First-principles data

Within r²SCAN with HSE06 band edges, the oxygen vacancy in rubidium bisulfate (RbHSO₄) in Pc (at (0.5, 0.19, 0.08) on Wyckoff site 2a, growth optimized to form this defect) (remark: further charges may be stable) is found to have a defect formation energy of the +2 charge state for E_F at the valence band edge of -1.84 eV, a defect formation energy of the +1 charge state for E_F at the valence band edge of -0.89 eV and a defect formation energy of the 0 charge state for E_F at the valence band edge of 0.69 eV.
Within r2SCAN, ZnAl2Se2S2 in C2 (remark: signs depend on the cell's orientation) is found to have a r63 of -0.17 pm/V and a r52 of -0.09 pm/V.
Ba2Si in Pnma was studied in r²SCAN with spin–orbit coupling (remark: The undoped crystal's own electrons and holes change the coefficient by 10 μV/K or more up to 10¹⁸ per cm³ at 300 K, up to 10¹⁹ at 600 K and up to 10²⁰ at 900 K, and the second set's often at heavier doping and lower temperature too. Those values, of which some even have their sign reversed, hang on the gap, and on giving electrons and holes the same relaxation time. r2SCAN usually makes a gap too narrow. HSE06 gives these bands a gap of 0.32 eV), where its a-axis electrical conductivity per relaxation time σ/τ of the undoped material at 300 K equals 0.043 ×10¹⁸ per Ω m s, its a-axis electrical conductivity per relaxation time σ/τ of the undoped material at 600 K equals 0.50 ×10¹⁸ per Ω m s, its a-axis electrical conductivity per relaxation time σ/τ of the undoped material at 900 K equals 1.6 ×10¹⁸ per Ω m s, its σ_bb/τ at zero doping and T = 300 K equals 0.097 ×10¹⁸ per Ω m s, its σ_bb/τ at zero doping and T = 600 K equals 1.0 ×10¹⁸ per Ω m s and its σ_bb/τ at zero doping and T = 900 K equals 2.8 ×10¹⁸ per Ω m s.
Within r2SCAN, GaAlN₂ in P3m1 (remark: signs depend on the cell's orientation) is found to have an ionic contribution to the Pockels coefficient r33 of 1.31 pm/V, an ionic contribution to the Pockels coefficient r13 of -0.63 pm/V, an ionic contribution to the Pockels coefficient r51 of -0.45 pm/V and an ionic contribution to the Pockels coefficient r22 of -0.03 pm/V.
Within r²SCAN+rVV10, Ca₅Sb₃O in I4/mcm is found to have a percent expansion of the a axis for 1% volume expansion of 0.35 and a per cent change in c-axis length for a unit-cell volume change of 1 per cent of 0.30.
strontium orthostannate (Sr₂SnO₄) in P4₂/ncm was studied in r2SCAN, where its rms vibrational amplitude of strontium in the c direction at 298 K equals 0.070 Å, its √⟨u_⊥c²⟩ of Sr at 298 K equals 0.091 Å, its rms vibrational amplitude of tin in the c direction at 298 K equals 0.063 Å, its √⟨u_⊥c²⟩ of Sn at 298 K equals 0.055 Å, its rms vibrational amplitude of oxygen in the c direction at 298 K equals 0.098 Å and its √⟨u_⊥c²⟩ of O at 298 K equals 0.103 Å.
Within r2SCAN, FeRh₁₂Ir₃ in P4/mmm is found to have a calculated E_gap of 0.00 eV.
Within r²SCAN+U+rVV10 shifted to the HSE06 gap, molybdenum tetrafluoride (MoF₄) in P4₂/mnm is found to have a RI (long-wavelength limit) of 1.68, an optical permittivity ε_opt of 2.83, a real part of the complex refractive index at 589 nm of 1.71, a birefringence Δn at long wavelengths of 0.089, a 589 nm birefringence of 0.088 and a threshold energy for direct absorption of 1 per micrometer of 4.54 eV.
Within r2SCAN, Sc₂TiTaN₄ in P2/m is found to have an interband contribution to ε_2 at 0.5 eV of 47, an interband contribution to ε_2 at 0.75 eV of 9.8, an interband contribution to ε_2 at 1 eV of 9.4, an interband contribution to ε_2 at 1.25 eV of 21, an interband contribution to ε_2 at 1.5 eV of 9.1 and an interband contribution to ε_2 at 2 eV of 3.7.
Within r²SCAN+U, PbMn₇O₁₂ in Im3̄ is found to have a bulk modulus of 196 GPa.
ScMnZn₁₇ in R3m was studied in r2SCAN, where its PDOS(E_F) of scandium 3d orbitals per eV per atom of Sc equals 0.92, its PDOS(E_F) of manganese 3d orbitals per eV per atom of Mn equals 0.50 and its PDOS(E_F) of zinc 3d orbitals per eV per atom of Zn equals 0.006.
TaCuZn₂ in P4mm was studied in PBEsol, where its lowest Γ-point phonon frequency excluding acoustic modes (imaginary reported as negative) equals 111.5 1/cm, its phonon-limited basal-plane resistivity at 300 K equals 9.802 μΩ·cm, its ρ_c (phonon-limited, 300 K) equals 17.20 μΩ·cm, its e-ph coupling constant equals 0.360 and its electronic MFP λ_e (T = 300 K) equals 10.04 nm.
Within r2SCAN, a (230) slab of MgGa₂GeN₄ in Pmn2₁ is found to have a γ_surf of 1.84 J/m^2.
Experiment gives Mn5Si3 (P63/mcm) an ordered moment of 2.3 μB (for Mn, the largest of the sites' moments). Within optB88-vdW, hexagonal Mn₅Si₃ in P6₃/mcm is found to have a spin magnetic moment μ_S on the manganese atom of 2.61 μ_B.
GeTiO₄ in P2₁/c (lattice fixed to that of GeSiO₄) was studied in PBEsol0+SOC, where its calculated E_gap equals 4.64 eV.
Within PBEsol, Al₂SSe₂ in Cc is found to have a lowest Γ-point phonon frequency excluding acoustic modes (imaginary reported as negative) of 66.19 1/cm, a mean electronic dielectric constant ε_∞ of 5.816 and a zero-frequency electronic refractive index (directional average) of 2.412.
Tl₂Cu₂SnS₄ in Ibam was studied in r²SCAN shifted to the HSE06 gap, where its index of refraction for a-polarized light (589 nm) equals 3.35, its n_b(589 nm) equals 3.84 and its refractive index n in the crystallographic c direction at λ = 589 nm equals 3.37.
Within r²SCAN with spin–orbit coupling, Ba₈Bi₄O₁₇ in I4mm is found to have a valence-band spin splitting Δ_v of 0.00 meV, a valence-band spin-splitting constant of 0.16 eV Å, a CB spin splitting of 7 meV and a conduction band spin splitting parameter α_c of 0.23 eV Å.
gamma-copper(II) molybdate in P1̄ was studied in r2SCAN, where its average atomic basin volume of copper from Bader analysis equals 9.3 Å³, its average atomic basin volume of molybdenum from Bader analysis equals 9.5 Å³ and its average atomic basin volume of oxygen from Bader analysis equals 14.2 Å³.
In the lab, bulk Ti3Sb (phase not stated) shows a band gap of 0 eV (a metal, no gap). Within HSE06, a (100) slab of Ti₃Sb in I4/mcm (10.4 Å thick) is found to have a calculated E_gap of 0.00 eV.
Within r²SCAN+U, CrTiGeO6 in P42nm is found to have a maximum sphere-projected spin moment of 1.75 μ_B and a ΔE (lowest non-altermagnetic order minus lowest altermagnetic order) of -8.3 meV per magnetic atom.
Within r2SCAN, La₃N₂Se in P3̄m1 is found to have a V/N of 21.5 A^3/atom.
a Pm3̄m TmTl (100)/Ibam SiS₂ (010) junction was studied in r²SCAN+rVV10 (remark: this method failed a lab check: work of separation), where its ideal work of separation (W_sep) equals 2.44 J/m^2.
Within r²SCAN+rVV10, Rb4Ce3SbSe8 in R-3m is found to have a net magnetic moment μ of 0.06 μB/atom.